First-principles data

Ti (Fm-3m) | WC | density of states N(E) averaged over approximately E_F ± 0.2 eV: 1.643 states/eV per atom | mean Fermi speed: 3.603 10⁵ m/s | intraband plasma frequency ω_p (isotropic average): 6.025 eV | direction-averaged ρλ: 5.253 10⁻¹⁶ Ω m²; vs observed: Ti (P63/mmc): plasma energy 2.52 eV (Drude fit by eye to infrared optical constants)
ZnSe (P6_3/mmc, No. 194) | GGA-PBEsol | density of states N(E) averaged over approximately E_F ± 0.2 eV: 0.159 states/eV per atom | mean Fermi speed: 3.525 10⁵ m/s | energy difference ΔE with respect to the zincblende phase: 271.6 meV/atom
FeNiB2 (010) surface (Pmc2_1, No. 26), 3.9 Å thick film | r²SCAN | density of states N(E) averaged over approximately E_F ± 0.2 eV: 0.408 states/eV per atom | near-E_F spin polarization: -35.66 % | highest spin moment of any atom: 2.204 μ_B
CsHgBr3 (Pm-3m, No. 221), with the lattice vectors of CsCdBr3 | GGA-PBE (remark: doubtful) | density of states N(E) averaged over approximately E_F ± 0.2 eV: 0.142 states/eV per atom
CaCu5-type YCu5 | r²SCAN | density of states N(E) averaged over approximately E_F ± 0.2 eV: 0.489 states/eV per atom
MoNi4 (I4/m, No. 87) | r²SCAN | density of states N(E) averaged over approximately E_F ± 0.2 eV: 1.005 states/eV per atom
TiWMoAl (F-43m, No. 216) | AM05 | density of states N(E) averaged over approximately E_F ± 0.2 eV: 1.031 states/eV per atom | mean Fermi speed: 2.520 10⁵ m/s
HfTaC (P3m1, No. 156) | r²SCAN | density of states N(E) averaged over approximately E_F ± 0.2 eV: 0.842 states/eV per atom | mean Fermi speed: 3.267 10⁵ m/s | intraband plasma frequency ω_p (isotropic average): 4.590 eV | Drude plasma frequency for light polarized in the basal plane: 4.527 eV | c-axis unscreened plasma energy: 4.715 eV | direction-averaged ρλ: 8.948 10⁻¹⁶ Ω m²